Simulation summary

Compound  Symmetry  Case  experiment  Functional  Remark  Result
monoclinic Zn₂Se₄O₉  P2, #3  -  -  r2SCAN+rVV10  -  magnetic moment per atom 0.0 μB per atom
orthorhombic NiSbAs  Pbca, #61  (0 0 1) surface  -  r2SCAN meta-GGA  -  E_ads(H) from r2SCAN 0.30 eV
cubic Sc-Ti-Ru compound ScTi₃Ru₄  Im3̄m, #229  -  -  DFT (PBEsol)  -  E_f -0.7 eV per atom
orthorhombic InGaAlP₃ (indium gallium aluminum phosphide)  Imm2, #44  -  -  DFT (PBEsol)  doubtful  electron effective mass m* 0.17 m_e
hexagonal Ca-Pb compound CaPb₂  P6₃/mmc, #194  (0001) in-plane biaxial strain of -1%  -  DFT (PBE)  -  calculated E_g 0.0 eV
monoclinic AgCuMnO₄ (silver copper manganese oxide)  P2/m, #10  -  -  r2SCAN+U  -  volumetric mass density 5.31 g cm⁻³; energy relative to the most stable decomposition products 25 meV atom⁻¹; N(E_F) 0.15 per eV per atom
cubic Ca₃NSb  Pm3̄m, #221  uniaxial strain ε = +1.6% along [001]  -  DFT-LDA  doubtful: the gap is so narrow that the bands may be inverted  electron effective mass m* 0.14 m_e
rock-salt CaS  Fm-3m  +1.6% biaxial strain in the (111) plane  -  DFT-LDA  -  total energy per atom referenced to zero strain 4.210 meV atom⁻¹; mean biaxial stress (tension positive) 1.899 GPa
Si: the Si(001) surface with 1 Hf, 1 N and 1 H added, and 1 Si removed, structure edf215  -  -  -  Ours   (PBEsol)  -  energy difference ΔE with respect to the starting configuration -1.43 eV
Li3W2N4  R-3m  -  -  r2SCAN meta-GGA  -  volumetric mass density 8.27 g cm⁻³; energy of cohesion 5.10 eV per atom; N(E_F) 0.134 per eV per atom
orthorhombic LaBaO₂Br  Cmmm, #65  -  -  r2SCAN+D3  -  volumetric mass density 5.35 g cm⁻³; energy relative to the most stable decomposition products 49 meV atom⁻¹
orthorhombic MgCdZn₆O₈ (magnesium cadmium zinc oxide)  Imm2, #44  -  -  DFT (PBE)  -  volumetric mass density 5.057 g cm⁻³; average nearest-neighbor distance 1.985 Å; lattice constant a 6.666 Å; b 7.960 Å; lattice parameter c 8.132 Å; average nearest-neighbor distance around Mg (CN = 4) 1.994 Å
tetragonal Ca₂ZnN₂ (calcium zinc nitride)  I4/mmm, #139  -  -  DFT (PBEsol)  -  bulk modulus B_0 88 GPa
rhombohedral Zr₃Si₃N₈  R3, #146  -  -  DFT (PBEsol)  -  static dielectric constant ε_0 21
tetragonal ordered Ga₀.₅Al₀.₅As  P4̄m2, #115  lattice parameters set to GaAlP₂ values  -  mBJ  -  calculated E_g 1.9 eV
trigonal LaCaAsTe  P3m1, #156  -  -  DFT (PBE)  -  volumetric mass density 4.95 g cm⁻³; energy relative to the most stable decomposition products 160 meV atom⁻¹; energy of cohesion 4.33 eV per atom
triclinic TcTiLaKO₆  P1, #1  -  -  r2SCAN meta-GGA  -  max. atomic moment 1.53 μ_B; net magnetization 0.00 T; energy of the lowest non-ferromagnetic order relative to the ferromagnetic state -95 meV per magnetic atom
tetragonal Li₂GaAlTe₄ (lithium gallium aluminum telluride)  I4̄, #82  -  -  r2SCAN+rVV10  -  E_f -0.8 eV per atom
tetragonal Be₂CuBS₄  I4̄, #82  temperature: 300, bands: hse06, carriers: holes, doping: 19  -  strained cells' levels (r2SCAN, without spin-orbit coupling)  -  deformation potential constant for holes 1.3 eV
tetragonal YNiC (yttrium nickel carbide)  P4₂/mmc, #131  -  -  r2SCAN meta-GGA  -  magnetic moment per atom 0.0 μB per atom
rock-salt HfC  -  +2% (001) biaxial strain, out-of-plane dimension fixed  unstrained HfC (Fm-3m): resistivity = 37 μΩ cm (295 K, handbook value), resistivity = 37 μΩ cm (298 K)  DFT (PBEsol)  -  300 K lattice-scattering resistivity in the basal plane 16.11 μΩ-cm; phonon-limited resistivity along the c axis at 300 K 15.06 μΩ-cm; electron-phonon coupling constant λ 0.207; average distance an electron travels between collisions at 300 K 20.16 nm
ilmenite-type TaLiO₃  -  -  TaLiO3 (R3c): volume = 10.57 Å³/atom (293 K, diffraction)  r2SCAN meta-GGA  -  mean atomic volume 11 A^3/atom
zinc-blende InP  F-43m  -  electron mass = 0.079 m_e (band edge)  SCAN  -  electron effective mass m* 0.07 m_e
CsCuWS4  I-4  -  -  r2SCAN+rVV10  -  magnetic moment per atom 0.0 μB per atom
monoclinic ZrSeI₂  C2/m, #12  -  -  DFT (PBE)  -  E_f -0.9 eV per atom
matlockite-type BaFCl  -  under an applied pressure of 6 GPa  -  DFT (PBEsol)  without LO-TO splitting  ω_max(Γ) 319 cm⁻¹
rhombohedral NiPtTe₂ (nickel platinum telluride)  R3m, #160  -  -  r2SCAN meta-GGA  -  bulk modulus B_0 51 GPa
cubic HfSb (hafnium antimonide)  P2₁3, #198  -  -  r2SCAN, from the optical spectrum  -  intraband plasma frequency 4.10 eV
hexagonal LaScO₃ (lanthanum scandium oxide)  P6̄m2, #187  -  LaScO3 (Pnma): refractive index = 2.15 (film, ellipsometry at 400 nm)  DFT-LDA  -  lowest q = 0 optical phonon frequency ν_opt (minus sign if imaginary) 121.6 cm⁻¹; ⟨ε_∞⟩ 4.036; zero-frequency electronic refractive index (directional average) 2.009
AgAlO2  P63/mmc  -  -  r2SCAN meta-GGA  -  highest hole effective mass in any crystal direction 2.611 m_e; energy separation to the next band at the valence band maximum 0.31 eV
tetragonal ordered Sn₀.₅Ge₀.₅S₂  I4₁/a, #88  isolated sheet, 3-layer slab  -  rev-vdW-DF2  -  calculated direct gap E_g,dir 1.103 eV
cubic NpSe₃ (neptunium selenide)  Pm3̄n, #223  -  -  r2SCAN+rVV10  the magnetic order is undecided  max. atomic moment 3.11 μ_B; net magnetization 0.42 T; absolute value of the spin polarization at E_F 38 %; energy of the lowest non-ferromagnetic order relative to the ferromagnetic state 2 meV per magnetic atom